Calculations on Dy2Co12P7 in No. 174 with DFT (r2SCAN) yield a volume per atom of 11.8 A^3/atom.
Calculations on zinc sulphide (ZnS) in No. 156 (+2% biaxial strain in the (11-20) plane) with MACE-MPA-0 (machine-learned potential) yield a volume per atom of 20.7 A^3/atom. As measured, unstrained ZnS (4-layer polytype, P63mc) has a volume of 19.81 Å³/atom (diffraction).
With DFT (PBEsol), we obtain for SbInO3 in No. 33 a volume per atom of 13.7 A^3/atom.
Calculations on AcAlPuO6 in No. 149 with DFT (r2SCAN) yield a volume per atom of 14.5 A^3/atom.
With RPBE, we obtain for omeiite (OsAs2) in No. 58 a volume per atom of 17.7 A^3/atom. When it is measured, the volume is 16.82 Å³/atom (diffraction).
With PET-OMat-S (machine-learned potential), we obtain for Hg4Zn4Se7Te in No. 156 a volume per atom of 27.8 A^3/atom.
With r2SCAN+rVV10, we obtain for InNbCl6 in No. 12 a volume per atom of 26.9 A^3/atom.
With r2SCAN+rVV10, we obtain for PtSnSe4 in No. 10 a volume per atom of 23.8 A^3/atom.